Calculated properties

Sr₃B₆O₁₁F₂ (#4), F_O defect, under growth conditions most conducive to the defect, on the 2a site at (0.31, 0.02, 0.69) by r²SCAN with HSE06 band edges => ΔEf(q = +1) with the Fermi energy at the VBM -2.51 eV, ΔEf(q = -1) with the Fermi energy at the VBM 7.52 eV
lithium titanium nitride (Li₂TiN₂) (#164) by r²SCAN+D3(BJ)-ATM (remark: doubtful) => mean high-frequency relative permittivity 8.818, orientationally averaged refractive index in the long-wavelength limit 2.970
rubidium silver chromium chloride (Rb₃Ag₂CrCl₉) (#164) by r²SCAN+U+rVV10 => saturation magnetization 0.12 T, spin polarization at the Fermi level -94 %
Cu₀.₇₆₇Ag₀.₂₃₃GaO₂ (#166), randomly mixed alloy by HSE06 => theoretical Eg^SOC 2.27 eV, theoretical minimum direct band gap over the sampled k-points 3.62 eV, theoretical band gap bowing parameter 0.48 eV
rubidium gold fluoride (RbAu₂F₇) (#15) by r²SCAN shifted to the HSE06 gap => direct absorption onset at α = 1 μm⁻¹ 4.17 eV, theoretical offset of the absorption onset above the band gap 0.23 eV, direct absorption onset at α = 10 μm⁻¹ 4.73 eV, α_dir(589 nm) 0.00 per μm, theoretical maximum power conversion efficiency of a 0.5 μm thick solar cell from direct absorption 0.0 %
Na₂Ga₂GeS₆ (#43) by PBE => formation energy -0.82 eV per atom
intermetallic OsGa₃ (#136) by r2SCAN => average electron effective mass 0.75 m0
strontium yttrium silver selenide (SrYAgSe₃) (#11), temperature: 600 K by r²SCAN+rVV10 => median mean free path of heat carriers 11 nm, median speed of heat-carrying phonons 1.9 km/s, median phonon scattering time for heat-carrying modes 5.7 ps
zirconium aluminum carbide (Zr₃AlC) (#127) by r2SCAN => average volume per atom 18.4 Å³/atom
intermetallic Ba₅Ga₂Sn₅ (#12) by r2SCAN => number of electrons in occupied 5s states per Sn atom 1.6, mean energy of the filled tin 5s states measured from the Fermi level -6.78 eV, number of electrons in occupied 5p states per Sn atom 3.4, mean energy of the filled tin 5p states measured from the Fermi level -1.51 eV
C₈H₁₄Cl₂N₁₀ (#2) by r²SCAN+rVV10 => distance to the convex hull 231 meV atom⁻¹, cohesive energy (E_coh) 4.39 eV per atom, ρ 1.71 g/cm3
GeO₂ (#122) by r2SCAN => 1D u_rms(Ge) at 0 K 0.040 angstrom, 1D u_rms(O) at 0 K 0.063 angstrom
C₁₆H₁₅NO₂S (#2) by r²SCAN+rVV10 => shortest C–H bond length 1.08 angstrom, shortest C–O bond length 1.21 angstrom, shortest C–N bond length 1.31 angstrom, minimum C–C interatomic distance 1.38 angstrom, shortest N–S bond length 1.65 angstrom
HfSiO4 (I41/amd), P on Si's site next to interstitial H by r2SCAN => (0/2+) thermodynamic transition level above the valence band edge 3.35 eV, (2-/0) thermodynamic transition level above the valence band edge 5.12 eV
fergusonite LaNbO₄ (#15) by PBEsol => average volume per atom 13.6 Å³/atom [experiment: volume = 13.95 Å³/atom (diffraction)]
Tl10Hg3Cl16 (I4/m), neutral Hg vacancy, site 4d at 0 0.5 0.25, Hg-rich by r²SCAN+rVV10 => ΔEf without atomic relaxation 3.90 eV, change in net magnetisation 2 μ_B
Dy₂CuGe₄O₁₂ (#2) by r²SCAN+U (remark: 4f levels left out) => theoretical direct band gap 2.89 eV
intermetallic Rh₂Au₂Zn₃ (#166) by r2SCAN => L* 81, a* value 1, color parameter b* 1, CIELAB chroma 2
hafnium niobium gallium carbide (HfNb₃Ga₂C₂) (#156) by r2SCAN => L* 75, a* value 0.00, color parameter b* -2, CIELAB chroma 2
magnesium cadmium zinc sulfide (Mg₃CdZn₄S₈) (#156) by PBEsol => minimum optical phonon frequency ω_min at the Γ point (imaginary modes negative) 27.49 cm^-1, mean high-frequency relative permittivity 5.345, lattice thermal conductivity at room temperature, averaged over x, y and z 8.788 W/m·K, 300 K lattice thermal conductivity (LTC) transverse to the c axis 10.94 W/m·K, c-axis component of the lattice thermal conductivity tensor at room temperature 4.489 W/m·K, Tr(κL)/3 at room temperature with zero isotopic mass variance 9.168 W/m·K
intermetallic FeRh₄CuIn₂ (#123), Vac_Rh⁰ defect, Rh-rich chemical potentials by r2SCAN => ΔEf without atomic relaxation 1.24 eV, change in net magnetisation -0.8 μ_B
NH₄GdP₄O₁₂ (#15) by r2SCAN => distance to the convex hull 0.0 meV atom⁻¹, cohesive energy (E_coh) 5.14 eV per atom, ρ 3.38 g/cm3
CoB (Pnma), neutral B vacancy, B-rich by r2SCAN => E_f 1.65 eV
barium beryllium nitride (BaBe₂N₂) (#140) by r2SCAN => electronic dielectric permittivity εel (r2SCAN meta-GGA) 5.08